Computed values

In experiments on GeTe (R3m), the standard entropy is 21.5 cal/(mol K) (298 K).
Q: What does PBEsol give for α-germanium telluride (GeTe) (space group R3m)?
A: The S(298.15 K) is 89.00 J/(mol K).

Task: estimate the r2SCAN, harmonic, at constant volume result for half-Heusler HfCoSb (space group F-43m) (element: Sb).
Answer: harmonic heat capacity C_V at 298 K (r2SCAN) 70.2 J/(mol K)

Task: estimate the a learned potential, harmonic, at constant volume, on a structure that the potential relaxed and DFT didn't result for intermetallic Hf6NiBe22 (space group Fm-3m).
Answer: constant-volume heat capacity C_V at 298 K (MLIP, harmonic approximation) 525 J/(mol K)

Task: estimate the PET-OMAD-S (machine-learned potential) result for Ir3Pd (space group Pm-3m).
Answer: mean coefficient of linear thermal expansion at T = 300 K 9.295 ppm/K, Gruneisen gamma at 300 K 3.262, C_p at 300 K 98.28 J/(mol K) and S(298.15 K) 143.08 J/(mol K)

Measurements on ZnO (P63mc) find a linear thermal expansion coefficient of 4 10⁻⁶/K (average coefficient), a Grüneisen parameter of 0.66 (298 K), a heat capacity of 40.2 J/(mol K) (wurtzite, 298 K) and a standard entropy of 43.64 J/(mol K) (zincite, 298 K).
Q: What does PBEsol give for zincite (zinc oxide) (ZnO)?
A: The lowest q = 0 optical phonon frequency ν_opt (minus sign if imaginary) is 87.52 cm⁻¹, the mean coefficient of linear thermal expansion at T = 300 K is 3.249 ppm/K, the Gruneisen gamma at 300 K is 0.506, the C_p at 300 K is 40.24 J/(mol K) and the S(298.15 K) is 45.24 J/(mol K).

Measurements on Mg (P63/mmc) find a linear thermal expansion coefficient of 25.4 10⁻⁶/K (293 K, selected literature value), a Grüneisen parameter of 1.42, a heat capacity of 24.72 J/(mol K) (hexagonal, 293 K) and a standard entropy of 32.68 J/(mol K) (298.15 K).
Q: What does PBEsol give for hcp magnesium (Mg) (space group P63/mmc)?
A: The mean coefficient of linear thermal expansion at T = 300 K is 23.14 ppm/K, the Gruneisen gamma at 300 K is 1.508, the C_p at 300 K is 24.49 J/(mol K) and the S(298.15 K) is 31.52 J/(mol K).

Task: estimate the PET-OMat, harmonic, on a structure that the potential relaxed and DFT didn't result for Li7CuFe2O10 (lithium copper iron oxide) (space group C2).
Answer: edge ratio ν_high/ν_low of the lowest-lying vibrational band gap predicted by an ML potential (1 for a gapless spectrum) 1, E_ZP (ML potential) 63.8 meV atom⁻¹ and vibrational entropy at 298 K from a machine-learning potential 346 J/(mol K)

Task: estimate the PET-OMAD-S (machine-learned potential) result for Ba4TeSe3 (space group Pm-3m).
Answer: mean coefficient of linear thermal expansion at T = 300 K 16.21 ppm/K, Gruneisen gamma at 300 K 1.590, C_p at 300 K 200.96 J/(mol K) and S(298.15 K) 386.16 J/(mol K)